How well do first-principles methods describe AlB2-type TiB2?

Resistivity at 300 K
- calculated, PBEsol: 6.407 μΩ cm
- calculated, phonons alone in r²SCAN, at 300 K: 6.69 μΩ cm
- calculated, r²SCAN: 6.83 μΩ cm
- measured: 6.6 μΩ cm (single crystal, 298 K)
- measured: 6.7 μΩ cm (single crystal, 298 K, 16.5 and 90 deg to growth axis)
- measured: 9 μΩ cm (298 K, probably sintered sample)

C11
- calculated, LDA: 699.6 GPa
- calculated, r²SCAN0: 716 GPa
- calculated, r²SCANh: 695 GPa
- calculated, PBE: 649.9 GPa
- calculated, SevenNet-0 (machine-learned potential): 464.2 GPa
- calculated, rVV10: 642 GPa
- calculated, r²SCAN: 678.5 GPa
- calculated, PBEsol: 676.1 GPa
- calculated, HSE06: 707 GPa
- calculated, BEEF-vdW: 652 GPa
- calculated, vdW-DF3-opt2: 658 GPa
- calculated, rev-vdW-DF2: 652.9 GPa
- calculated, PBE0: 704 GPa
- calculated, MS2: 700 GPa
- measured: 654.4 GPa (single crystal, 300 K)
- measured: 660 GPa (single crystal, dynamic resonance)
- measured: 690 GPa (hexagonal, single crystal, 298 K)

Heat capacity at 300 K
- calculated, PBE: 44.55 J/(K mol TiB2)
- calculated, PET-OMAD-S (machine-learned potential): 44.43 J/(K mol TiB2)
- calculated, PBEsol: 43.68 J/(K mol TiB2)
- calculated, r²SCAN: 43.92 J/(K mol TiB2)
- calculated, r²SCAN, quasi-harmonic to first order, at constant pressure: 44.4 J/(K mol TiB2)
- calculated, PBEsol, quasi-harmonic to first order, at constant pressure: 44.1 J/(K mol TiB2)
- measured: 10.58 cal/(mol K) (heat capacity, 298 K)
- measured: 43.8 J/(mol K) (heat capacity, hexagonal, ceramic, 300 K)
- measured: 45.6 J/(mol K) (heat capacity, 298.15 K)